Calculated properties

* Ag$_5$F$_8$ [C2/m]: r2SCAN meta-GGA (remark: has imaginary modes; without LO-TO splitting) maximum zone-center phonon frequency (no LO-TO splitting) 490 1/cm
* MgZn4SSe4 [R3m], at 4.5 GPa: r2SCAN meta-GGA (remark: without LO-TO splitting) maximum zone-center phonon frequency (no LO-TO splitting) 368 1/cm
* WMoTe$_2$Se$_2$ [P-6m2]: r2SCAN+rVV10 (remark: without LO-TO splitting) maximum zone-center phonon frequency (no LO-TO splitting) 297 1/cm
* LuAuSTe [R-3m]: r2SCAN+D3(BJ) (remark: without LO-TO splitting) maximum zone-center phonon frequency (no LO-TO splitting) 300 1/cm
* rubidium hexafluoromanganate(IV) (Rb$_2$MnF$_6$) [Fm-3m]: r2SCAN+U (remark: without LO-TO splitting) maximum zone-center phonon frequency (no LO-TO splitting) 623 1/cm [measured: highest zone-centre phonon = 630 cm⁻¹ (powder, infrared absorption in Nujol mull)]
* Sr$_3$O$_2$(SO$_4$) [Cmc2$_1$]: r2SCAN meta-GGA (remark: without LO-TO splitting) maximum zone-center phonon frequency (no LO-TO splitting) 1117 1/cm
* ordered TiSi$_{0.5}$Ge$_{0.5}$ [Cmmm]: SevenNet-l3i5 (machine-learned potential) (remark: doubtful: it relaxed to a cell whose proportions differ from the given one's by over 8%; without LO-TO splitting) maximum zone-center phonon frequency (no LO-TO splitting) 288 1/cm